DFT (r2SCAN) gives Fe₂CoNi₉ (P4/mmm) a Fe atomic magnetic moment μ(Fe) of 3.17 μ_B and a Co atomic magnetic moment μ(Co) of 2.06 μ_B.

DFT (r2SCAN) predicts that LaYMg₂Ni₈ (R3m) has a La atomic magnetic moment μ(La) of -0.04 μ_B and an Y atomic magnetic moment μ(Y) of -0.04 μ_B.

DFT (r2SCAN) gives Co₄Ni (Immm) a Ni atomic magnetic moment μ(Ni) of 0.76 μ_B.

DFT (r2SCAN) gives Ag₃CrO₆ (Cmc2₁) a Cr atomic magnetic moment μ(Cr) of -0.05 μ_B.

DFT (r2SCAN) gives Ca₃Mg (P6₃/mmc) a Mg atomic magnetic moment μ(Mg) of 0.05 μ_B.

DFT (r2SCAN) gives Mn3Si (I4/mmm) a Si atomic magnetic moment μ(Si) of -0.08 μ_B.

r2SCAN+rVV10 predicts that Na₂UPuTe₄ (P2/m) has a U atomic magnetic moment μ(U) of 2.68 μ_B and a Pu atomic magnetic moment μ(Pu) of 5.07 μ_B.

DFT (r2SCAN) predicts that Sr₂CoRhIn₄ (Amm2) has a Co atomic magnetic moment μ(Co) of 1.67 μ_B and a Rh atomic magnetic moment μ(Rh) of -0.06 μ_B.

DFT (r2SCAN) predicts that Sr₂UPuN₄ (P2/m) has a U atomic magnetic moment μ(U) of 1.04 μ_B and a Pu atomic magnetic moment μ(Pu) of 4.20 μ_B.

r2SCAN+rVV10 predicts that C₂₀H₂₄CuN₂O₄ (P-1) has a N atomic magnetic moment μ(N) of 0.05 μ_B and a Cu atomic magnetic moment μ(Cu) of 0.65 μ_B.

DFT (r2SCAN) gives Ni₅Rh₂Ir (I4/mmm) a Rh atomic magnetic moment μ(Rh) of 0.79 μ_B and an Ir atomic magnetic moment μ(Ir) of 0.64 μ_B.

r2SCAN+rVV10 predicts that C₂₈H₂₈CoN₂O₁₂ (P-1) has a Co atomic magnetic moment μ(Co) of 2.61 μ_B.

DFT (r2SCAN) gives NiRhZn (P-3m1) a Rh atomic magnetic moment μ(Rh) of 0.43 μ_B.

DFT (r2SCAN) predicts that CaMnPdAs2 (I-4m2) has a Mn atomic magnetic moment μ(Mn) of 3.86 μ_B, a Pd atomic magnetic moment μ(Pd) of 0.05 μ_B and an As atomic magnetic moment μ(As) of -0.07 μ_B.

DFT (r2SCAN) gives CeBeGeH (P4/nmm) a Ce atomic magnetic moment μ(Ce) of 0.88 μ_B.

DFT (r2SCAN) predicts that CeHS (P6₃/mmc) has a Ce atomic magnetic moment μ(Ce) of 0.91 μ_B.

r2SCAN+U predicts that RbCrReO₆ (C2) has a Cr atomic magnetic moment μ(Cr) of 1.69 μ_B and a Re atomic magnetic moment μ(Re) of 0.07 μ_B.

DFT (r2SCAN) predicts that L21 Cu₂MnAl has a Cu atomic magnetic moment μ(Cu) of 0.04 μ_B, a Mn atomic magnetic moment μ(Mn) of 3.73 μ_B and an Al atomic magnetic moment μ(Al) of -0.07 μ_B. Measurements on it find an ordered moment of 3.7 μB (for Mn, 77 K, neutron diffraction).

DFT (r2SCAN) predicts that Ca8GaGe2 (C2/m) has a Ga atomic magnetic moment μ(Ga) of -0.17 μ_B.

DFT (r2SCAN) predicts that CuReF₆ (Cc) has a Cu atomic magnetic moment μ(Cu) of -0.62 μ_B and a Re atomic magnetic moment μ(Re) of 1.31 μ_B.

DFT (r2SCAN) predicts that Na5Eu4Si4O16F (I-4) has a Eu atomic magnetic moment μ(Eu) of 5.95 μ_B.

r2SCAN+U+rVV10 gives Li₂MnBr₆ (P-31m) a Mn atomic magnetic moment μ(Mn) of 3.56 μ_B and a Br atomic magnetic moment μ(Br) of -0.09 μ_B.

r2SCAN+U predicts that Na₂CaVCl₆ (R3) has a V atomic magnetic moment μ(V) of 2.53 μ_B.

r2SCAN+U predicts that SrCa₇Mn₇TiO₂₂ (Cm) has a Ti atomic magnetic moment μ(Ti) of 0.04 μ_B.